Q: What does HSE06+BSE give for triiodoborane in P63/m, hexagonal (at a pressure of 2 GPa)?
A: The binding energy of the first direct exciton is 1.177 eV.

Q: What does HSE06 + spin-orbit coupling give for electron carriers in AgAlSiO4 in I-4, tetragonal?
A: The thermopower at 600 K for a doping level of 1e+18 cm⁻³ is -485 uV/K, the thermopower at 600 K for a doping level of 1e+19 cm⁻³ is -290 uV/K and the thermopower at 600 K for a doping level of 1e+20 cm⁻³ is -118 uV/K.

Q: What does PBEsol+U give for Ba5Ir2O10 in C2221, orthorhombic?
A: The ion-clamped dielectric constant is 9.81, the phonon contribution to the static permittivity is 16.9, the index of refraction (n) is 3.13, the birefringence is 0.245, the below-gap reflectance is 0.266 and the high-frequency polarizability α_∞ is 47.9 Å³ per formula unit.

Task: estimate the r2SCAN+rVV10 result for non-crystalline Ge–Sb–Te–S (23 at.% Ge, 20 at.% Sb, 19 at.% Te and 38 at.% S) (remark: a learned potential made the glass; its conductivities tend to be high).
Answer: amorphous limit of thermal conductivity (Cahill–Pohl) at room temperature 0.31 W/(m K), Cahill minimum lattice thermal conductivity κ_min at high temperature 0.31 W/(m K), longitudinal sound velocity 2.52 km/s and transverse sound velocity 1.41 km/s

Task: estimate the PET-MAD-S 1.6 (machine-learned potential) result for BSi2As in I-42d, tetragonal.
Answer: minimum optical phonon frequency ω_min at the Γ point (imaginary modes negative) 156.3 cm⁻¹

Task: estimate the GGA-PBEsol result for Ti2Ge3 in C2/m, monoclinic.
Answer: cell volume per atom 15.8 Å³/atom

Task: estimate the r2SCAN+rVV10 result for cubic potassium hexachlorotellurate(IV) in Fm-3m, cubic.
Answer: electric field gradient (EFG) V_zz at potassium nuclei 0.00 ×10²¹ V/m², electric field gradient (EFG) V_zz at tellurium nuclei 0.00 ×10²¹ V/m², electric field gradient (EFG) V_zz at chlorine nuclei 14.8 ×10²¹ V/m², quadrupole asymmetry parameter for chlorine 0.00, abs(C_Q) for Cl 29.3 MHz and Cl NQR frequency ν_NQR (highest line) 14.7 MHz

Q: What does HSE give for the (10-10) face of BaSr2O3 in P-3m1, trigonal (terminated by a half layer of BaO, with SrO beneath, from the bulk band edges)?
A: The surface electron affinity χ is 0.23 eV.

Task: estimate the r²SCAN result for Ni3Pd in P63/mmc, hexagonal.
Answer: shear modulus 70.5 GPa, modulus of elasticity 189 GPa, Poisson's ratio ν 0.34, ρ 9.97 g/cm³ and universal elastic anisotropy (A_U) 0.94

Q: What does r²SCAN give for the (201) surface of FeNiBe2 in P4/mmm?
A: The surface energy γ is 2.69 J/m².

Task: estimate the r²SCAN result for the (001) face of LaY3O6 in C2, monoclinic (LaO2-terminated, with YO beneath, from the bulk band edges).
Answer: E_vac − E_VBM 4.91 eV

Task: estimate the r²SCAN result for chalcopyrite ZnSiSb2.
Answer: cell volume per atom 27.5 Å³/atom

Task: estimate the PET-OMat-S (machine-learned potential) result for Na2LiIrBr6 in P-3m1, trigonal.
Answer: enthalpy of formation -1.11 eV atom⁻¹

Q: What does r2SCAN+rVV10 give for Fm-3m Fe3Si(111) on I4/m Ga2Te5(100)?
A: The shortest interatomic distance across the interface is 2.40 Å and the interface dipole is -1.02 eV.

Task: estimate the r2SCAN shifted to the HSE06 gap + spin-orbit coupling result for K2LaBiTe4 in P2/m, monoclinic.
Answer: calculated onset energy in excess of the band gap E_g 0.21 eV, threshold energy for direct absorption of 10 per micrometer 1.98 eV, direct absorption coefficient at 589 nm 19 per μm and limiting efficiency of a 0.5-micrometre-thick solar cell based on the direct absorption spectrum 25.0 %

Q: What does r²SCAN give for Mn4NiIr2Ga in I-4m2, tetragonal?
A: The bulk modulus B is 165 GPa.

Task: estimate the PBEsol+DMFT at 600 K with a fixed double counting, paramagnetic result for CoNi6Ga in P-6m2, hexagonal (double counting: fixed, bands: pbesol, kelvin: 600).
Answer: DMFT bandgap E_g in the PM phase 0.0 eV, m*/m_DFT from DMFT 1.99, γ_DMFT per f.u. 73.7 mJ/(mol K²), largest screened local moment along one axis from paramagnetic DMFT 0.98 μB and largest equal-time local moment along one axis in DMFT 1.68 μB

Q: What does r2SCAN+rVV10 give for Ba2ZnPN in P21/m, monoclinic?
A: The energy above the convex hull is 30 meV per atom, the cohesive energy of the solid is 3.83 eV atom⁻¹ and the ρ is 5.18 g/cm³.

Experiment gives CsNiCl3 (P63/mmc) a bulk modulus of 22 GPa (295 K, from ultrasonic elastic constants).
Q: What does r2SCAN+U+rVV10 give for caesium nickel chloride in P63/mmc, hexagonal?
A: The shear modulus is 12.4 GPa, the modulus of elasticity is 31.3 GPa, the Poisson's ratio ν is 0.27, the ρ is 3.82 g/cm³, the incompressibility K is 22.2 GPa and the universal elastic anisotropy (A_U) is 0.98.

Q: What does r2SCAN with HSE06 band edges give for O vacancy in Rb2PbO3 in Pnma (site 8d at 0.01 0.12 0.73) (remark: further charges may be stable)?
A: The unpaired electron number in the q = +2 state is 0.00, the unpaired electron number in the q = +1 state is 1 and the unpaired electron number in the q = 0 state is 0.00.

Task: estimate the r2SCAN+rVV10 result for Sr7Sb3O2 in I4/mmm.
Answer: Sb 5s PDOS per atom integrated over occupied states 1.8, normalized first moment of the occupied Sb 5s projected density of states about E_F -10.04 eV, Sb 5p PDOS per atom integrated over occupied states 4.9, normalized first moment of the occupied Sb 5p projected density of states about E_F -3.21 eV, O 2p PDOS per atom integrated over occupied states 5.4 and normalized first moment of the occupied O 2p projected density of states about E_F -5.34 eV

Task: estimate the r2SCAN+rVV10 result for K2CuInCl6 in Fm-3m, cubic.
Answer: shortest Cu–Cl distance 2.46 Å, shortest In–Cl distance 2.52 Å and shortest K–Cl distance 3.52 Å

Q: What does r2SCAN+rVV10 give for amorphous Ge25Sb17As14Se44 (remark: a learned potential made the glass; this method failed its lab check; its conductivities tend to be low)?
A: The harmonic Allen-Feldman heat conductivity at room temperature is 0.170 W/(m K) and the thermal diffusivity D at room temperature is 0.122 mm²/s.

Task: estimate the PET-OMat-S (machine-learned potential) result for Cr3Al4 in I4/mmm, tetragonal.
Answer: bulk modulus B 139 GPa

Task: estimate the r²SCAN result for BaSnSi2O6 in Cmcm, orthorhombic.
Answer: ν of the strongest IR band 945 cm⁻¹, integrated intensity of the strongest infrared absorption band 1951 km/mol, combined IR intensity of all vibrational modes 7735 km/mol and highest LO frequency of the IR-active modes 1193 cm⁻¹

Q: What does r2SCAN+rVV10 with HSE06 band edges give for cubic ScAl3(110)/orthorhombic NaAlF4(010) (remark: this method failed a lab check: a barrier's change between two metals on one substrate)?
A: The barrier height Φ_Bn is 1.75 eV and the barrier height Φ_Bp is 7.55 eV.

Q: What does HSE06 + spin-orbit coupling give for InAs/Al0.5Ga0.5As0.3125Sb0.6875 grown on InP(001)?
A: The conduction band offset (Al0.5Ga0.5As0.3125Sb0.6875 relative to InAs) is 1.16 eV, the valence band offset (InAs relative to Al0.5Ga0.5As0.3125Sb0.6875) is -0.223 eV, the calculated E_g(InAs) is 0.319 eV and the calculated E_g(Al0.5Ga0.5As0.3125Sb0.6875) is 1.26 eV.

Task: estimate the r²SCAN result for Ba3Sr7Ca2 in Cmmm.
Answer: avg. Bader vol. (Ba) 50.0 Å3, avg. Bader vol. (Sr) 57.1 Å3 and avg. Bader vol. (Ca) 71.2 Å3

Q: What does r²SCAN give for Y2FeAlC in P4/mmm, tetragonal?
A: The ρ × λ (worst axis) is 39.1 ×10⁻¹⁶ Ω m².

Q: What does PBEsol+DMFT at 600 K with a fixed double counting, paramagnetic give for Sc2TiCoPd8 in P4/mmm, tetragonal (double counting: fixed, bands: pbesol, kelvin: 600)?
A: The DMFT bandgap E_g in the PM phase is 0.0 eV.

Q: What does HSE give for trizinc divanadate in P-1, triclinic (at a pressure of 5 GPa)?
A: The cell volume per atom is 11.8 Å³/atom.

Task: estimate the r²SCAN result for VSi in Pnma, orthorhombic.
Answer: ρ 5.061 g/cm³, average nearest-neighbor distance 2.405 Å, cell parameter a 5.996 Å, unit cell dimension b 3.650 Å, c 4.739 Å and average distance from the V site to its 7 nearest neighbors 2.497 Å